## GeHf$_2$S$_2$Si (P-4m2)
PET-OMAD-S (machine-learned potential) results
mean linear expansion coefficient α at room temperature: 8.377 ppm/K
Gruneisen gamma at room temperature: 1.501
heat capacity at room temperature under constant pressure: 137.04 J/(mol K)
entropy at 298.15 K: 168.12 J/(mol K)

## rock-salt LaP (Fm-3m)
PET-OMAD-S (machine-learned potential) results
mean linear expansion coefficient α at room temperature: 16.45 ppm/K
Gruneisen gamma at room temperature: 2.294
heat capacity at room temperature under constant pressure: 49.54 J/(mol K)
entropy at 298.15 K: 76.96 J/(mol K)
observed: heat capacity = 44.36 J/(mol K) (single crystal, 300 K, relaxation calorimetry)

## B1 potassium bromide (KBr)
PET-OMAD-S (machine-learned potential) results
mean linear expansion coefficient α at room temperature: 42.36 ppm/K
Gruneisen gamma at room temperature: 1.635
heat capacity at room temperature under constant pressure: 52.16 J/(mol K)
entropy at 298.15 K: 97.66 J/(mol K)
observed: linear thermal expansion coefficient = 39 10⁻⁶/K (rocksalt, 293 K), Grüneisen parameter = 1.47 (high-temperature harmonic limit, corrected to fixed volume, thermal expansion and bulk modulus), heat capacity = 52.3 J/(mol K) (298 K), standard entropy = 95.9 J/(mol K) (298 K)

## CdMg$_5$ (P-62m)
PBEsol results
mean linear expansion coefficient α at room temperature: 24.24 ppm/K
Gruneisen gamma at room temperature: 1.651
heat capacity at room temperature under constant pressure: 148.20 J/(mol K)
entropy at 298.15 K: 206.52 J/(mol K)

## CsCl-type YZn
PET-OMAD-S (machine-learned potential) results
mean linear expansion coefficient α at room temperature: 13.03 ppm/K
Gruneisen gamma at room temperature: 1.253
heat capacity at room temperature under constant pressure: 49.34 J/(mol K)
entropy at 298.15 K: 85.08 J/(mol K)

## B2 AlIr
PBEsol results
mean linear expansion coefficient α at room temperature: 7.702 ppm/K
Gruneisen gamma at room temperature: 2.071
heat capacity at room temperature under constant pressure: 45.42 J/(mol K)
entropy at 298.15 K: 54.48 J/(mol K)

## InNb$_3$ (Fm-3m)
PBEsol results
remark: doubtful: differences from other cells or methods may come from unequal k-meshes, smearings or other settings
mean linear expansion coefficient α at room temperature: 8.491 ppm/K
Gruneisen gamma at room temperature: 1.980
heat capacity at room temperature under constant pressure: 96.36 J/(mol K)
entropy at 298.15 K: 144.64 J/(mol K)

## CuIr (P4/mmm)
PET-OMAD-S (machine-learned potential) results
mean linear expansion coefficient α at room temperature: 12.67 ppm/K
Gruneisen gamma at room temperature: 2.835
heat capacity at room temperature under constant pressure: 49.12 J/(mol K)
entropy at 298.15 K: 73.22 J/(mol K)

## rock-salt potassium chloride (KCl) (Fm-3m)
PBEsol results
mean linear expansion coefficient α at room temperature: 37.51 ppm/K
Gruneisen gamma at room temperature: 1.589
heat capacity at room temperature under constant pressure: 51.16 J/(mol K)
entropy at 298.15 K: 82.84 J/(mol K)
observed: linear thermal expansion coefficient = 37.1 10⁻⁶/K, Grüneisen parameter = 1.49 (NaCl structure, 298 K, thermal expansion data), heat capacity = 51.82 J/(mol K) (296 K), standard entropy = 82.6 J/(mol K) (298.15 K, evaluated compilation)

## zinc telluride (ZnTe) (F-43m)
PBEsol results
mean linear expansion coefficient α at room temperature: 8.217 ppm/K
Gruneisen gamma at room temperature: 0.875
heat capacity at room temperature under constant pressure: 48.38 J/(mol K)
entropy at 298.15 K: 81.76 J/(mol K)
observed: linear thermal expansion coefficient = 8.19 10⁻⁶/K (sphalerite, 300 K), Grüneisen parameter = 0.07 (zincblende, low-temperature limit, from thermal expansion), heat capacity = 49.48 J/(mol K) (298 K, from fit to measured heat capacities, calorimetry), standard entropy = 82.12 J/(mol K) (298 K, from fit to measured heat capacities, calorimetry)

## rock-salt PbSe (Fm-3m)
PET-OMAD-S (machine-learned potential) results
mean linear expansion coefficient α at room temperature: 22.03 ppm/K
Gruneisen gamma at room temperature: 2.196
heat capacity at room temperature under constant pressure: 51.36 J/(mol K)
entropy at 298.15 K: 105.38 J/(mol K)
observed: linear thermal expansion coefficient = 20 10⁻⁶/K (293 K), Grüneisen parameter = 2 (powder, 298 K, thermodynamic), heat capacity = 50.2 J/(mol K) (298.15 K, evaluated compilation), standard entropy = 102.5 J/(mol K) (298.15 K, evaluated compilation)

## B2 MoW
PBEsol results
mean linear expansion coefficient α at room temperature: 4.715 ppm/K
Gruneisen gamma at room temperature: 1.703
heat capacity at room temperature under constant pressure: 47.70 J/(mol K)
entropy at 298.15 K: 61.28 J/(mol K)

## B2 MgTl
PET-OMAD-S (machine-learned potential) results
mean linear expansion coefficient α at room temperature: 28.59 ppm/K
Gruneisen gamma at room temperature: 1.911
heat capacity at room temperature under constant pressure: 51.04 J/(mol K)
entropy at 298.15 K: 95.70 J/(mol K)

## B1 sodium chloride (NaCl)
PET-OMAD-S (machine-learned potential) results
mean linear expansion coefficient α at room temperature: 37.05 ppm/K
Gruneisen gamma at room temperature: 1.549
heat capacity at room temperature under constant pressure: 50.34 J/(mol K)
entropy at 298.15 K: 72.48 J/(mol K)
observed: linear thermal expansion coefficient = 40 10⁻⁶/K (300 K), Grüneisen parameter = 1.6, heat capacity = 50.8 J/(mol K) (293 K), standard entropy = 72.11 J/(mol K) (298.15 K)

## rock-salt RbCl (Fm-3m)
PBE results
mean linear expansion coefficient α at room temperature: 41.82 ppm/K
Gruneisen gamma at room temperature: 1.646
heat capacity at room temperature under constant pressure: 52.16 J/(mol K)
entropy at 298.15 K: 98.40 J/(mol K)
observed: linear thermal expansion coefficient = 36 10⁻⁶/K (293 K), Grüneisen parameter = 1.53 (298.15 K, thermodynamic), heat capacity = 12.3 cal/(mol K) (298 K), standard entropy = 95.9 J/(mol K) (298.15 K, evaluated compilation)

## potassium hydride (KH) (Fm-3m)
PBE results
remark: doubtful
mean linear expansion coefficient α at room temperature: 39.78 ppm/K
Gruneisen gamma at room temperature: 1.204
heat capacity at room temperature under constant pressure: 39.98 J/(mol K)
entropy at 298.15 K: 51.70 J/(mol K)
observed: linear thermal expansion coefficient = 31.9 10⁻⁶/K (295 to 543 K, in situ synchrotron powder XRD), heat capacity = 38 J/(mol K) (298 K)

## zinc-blende aluminum phosphide (AlP) (F-43m)
PBEsol results
mean linear expansion coefficient α at room temperature: 2.950 ppm/K
Gruneisen gamma at room temperature: 0.459
heat capacity at room temperature under constant pressure: 41.30 J/(mol K)
entropy at 298.15 K: 42.36 J/(mol K)
observed: linear thermal expansion coefficient = 4.5 10⁻⁶/K (zinc blende), heat capacity = 42.2 J/(mol K) (zincblende), standard entropy = 47.3 J/(mol K) (zincblende, 298.15 K)

## CuAu-ordered GaInSb$_2$ (P-4m2)
PET-OMAD-S (machine-learned potential) results
mean linear expansion coefficient α at room temperature: 3.516 ppm/K
Gruneisen gamma at room temperature: 0.362
heat capacity at room temperature under constant pressure: 96.24 J/(mol K)
entropy at 298.15 K: 167.36 J/(mol K)

## CsF$_4$Rb$_3$ (Pm-3m)
PET-OMAD-S (machine-learned potential) results
mean linear expansion coefficient α at room temperature: 34.92 ppm/K
Gruneisen gamma at room temperature: 1.648
heat capacity at room temperature under constant pressure: 203.12 J/(mol K)
entropy at 298.15 K: 341.84 J/(mol K)

## body-centered cubic niobium (Nb)
LDA results
mean linear expansion coefficient α at room temperature: 6.929 ppm/K
Gruneisen gamma at room temperature: 1.645
heat capacity at room temperature under constant pressure: 25.01 J/(mol K)
entropy at 298.15 K: 35.27 J/(mol K)
observed: linear thermal expansion coefficient = 7.4 10⁻⁶/K (293 to 473 K), Grüneisen parameter = 1.68 (at normal volume (V/V0 = 1)), heat capacity = 25.3 J/(mol K) (bcc, 298 K), standard entropy = 36.46 J/(mol K) (single crystal, 298.15 K)

## AlHSiSr (P3m1)
PET-OMAD-S (machine-learned potential) results
mean linear expansion coefficient α at room temperature: 15.44 ppm/K
Gruneisen gamma at room temperature: 1.317
heat capacity at room temperature under constant pressure: 74.64 J/(mol K)
entropy at 298.15 K: 89.92 J/(mol K)

## rock-salt rubidium fluoride (RbF)
PET-OMAD-S (machine-learned potential) results
mean linear expansion coefficient α at room temperature: 37.06 ppm/K
Gruneisen gamma at room temperature: 1.763
heat capacity at room temperature under constant pressure: 50.90 J/(mol K)
entropy at 298.15 K: 81.20 J/(mol K)
observed: linear thermal expansion coefficient = 27 10⁻⁶/K (rock-salt), Grüneisen parameter = 1.41 (298.15 K, thermodynamic), heat capacity = 12.2 cal/(mol K), standard entropy = 75.3 J/(mol K) (rock-salt, 298 K)

## B2 ruthenium monosilicide (RuSi)
PBEsol results
mean linear expansion coefficient α at room temperature: 7.941 ppm/K
Gruneisen gamma at room temperature: 2.248
heat capacity at room temperature under constant pressure: 44.76 J/(mol K)
entropy at 298.15 K: 46.92 J/(mol K)

## sphalerite-type cadmium selenide (CdSe)
PBEsol results
mean linear expansion coefficient α at room temperature: 3.612 ppm/K
Gruneisen gamma at room temperature: 0.403
heat capacity at room temperature under constant pressure: 48.18 J/(mol K)
entropy at 298.15 K: 86.26 J/(mol K)
observed: CdSe (P63mc): linear thermal expansion coefficient = 3.8 10⁻⁶/K (300 K); CdSe (hexagonal, P63mc): standard entropy = 83.3 J/(mol K) (298 K); CdSe (wurtzite, P63mc): heat capacity = 48.8 J/(mol K) (298 K)

## Li$_2$NaS$_6$Y$_3$ (C2/m)
PET-OMAD-S (machine-learned potential) results
mean linear expansion coefficient α at room temperature: 29.21 ppm/K
Gruneisen gamma at room temperature: 2.052
heat capacity at room temperature under constant pressure: 292.6 J/(mol K)
entropy at 298.15 K: 360.6 J/(mol K)

## RuIr (P4/mmm)
PET-OMAD-S (machine-learned potential) results
mean linear expansion coefficient α at room temperature: 6.560 ppm/K
Gruneisen gamma at room temperature: 2.371
heat capacity at room temperature under constant pressure: 47.88 J/(mol K)
entropy at 298.15 K: 63.34 J/(mol K)

## GeMg$_4$Si (P4/mmm)
PET-OMAD-S (machine-learned potential) results
mean linear expansion coefficient α at room temperature: 15.61 ppm/K
Gruneisen gamma at room temperature: 1.350
heat capacity at room temperature under constant pressure: 139.92 J/(mol K)
entropy at 298.15 K: 168.84 J/(mol K)

## rutile hafnium oxide (HfO2) (P4$_2$/mnm)
PBEsol results
mean linear expansion coefficient α at room temperature: 2.467 ppm/K
Gruneisen gamma at room temperature: 0.645
heat capacity at room temperature under constant pressure: 57.81 J/(mol K)
entropy at 298.15 K: 60.90 J/(mol K)
observed: HfO2 (phase not stated): linear thermal expansion coefficient = 6.8 10⁻⁶/K, heat capacity = 60.25 J/(mol K) (298.15 K), standard entropy = 59.3 J/(mol K) (298 K)

## rock-salt barium sulfide (BaS)
PBE results
mean linear expansion coefficient α at room temperature: 14.65 ppm/K
Gruneisen gamma at room temperature: 1.537
heat capacity at room temperature under constant pressure: 49.16 J/(mol K)
entropy at 298.15 K: 80.84 J/(mol K)
observed: linear thermal expansion coefficient = 12 10⁻⁶/K (cubic, 298 to 1273 K), heat capacity = 50 J/(mol K) (cubic), standard entropy = 78.4 J/(mol K) (298.15 K, low-temperature calorimetry)

## BeTe (F-43m)
LDA results
mean linear expansion coefficient α at room temperature: 7.052 ppm/K
Gruneisen gamma at room temperature: 0.870
heat capacity at room temperature under constant pressure: 40.86 J/(mol K)
entropy at 298.15 K: 51.60 J/(mol K)
observed: linear thermal expansion coefficient = 7.66 10⁻⁶/K (zinc blende, 300 K)

## NaCl-type strontium oxide (SrO)
PET-OMAD-S (machine-learned potential) results
mean linear expansion coefficient α at room temperature: 12.74 ppm/K
Gruneisen gamma at room temperature: 1.511
heat capacity at room temperature under constant pressure: 46.00 J/(mol K)
entropy at 298.15 K: 56.64 J/(mol K)
observed: linear thermal expansion coefficient = 13.9 10⁻⁶/K (293 to 1473 K), Grüneisen parameter = 1.74, heat capacity = 45 J/(mol K) (298 K), standard entropy = 54.4 J/(mol K) (298 K)

## antifluorite lithium sulfide (Li2S) (Fm-3m)
PET-OMAD-S (machine-learned potential) results
mean linear expansion coefficient α at room temperature: 25.45 ppm/K
Gruneisen gamma at room temperature: 1.300
heat capacity at room temperature under constant pressure: 64.50 J/(mol K)
entropy at 298.15 K: 59.94 J/(mol K)
observed: standard entropy = 60.7 J/(mol K) (cubic, 298 K)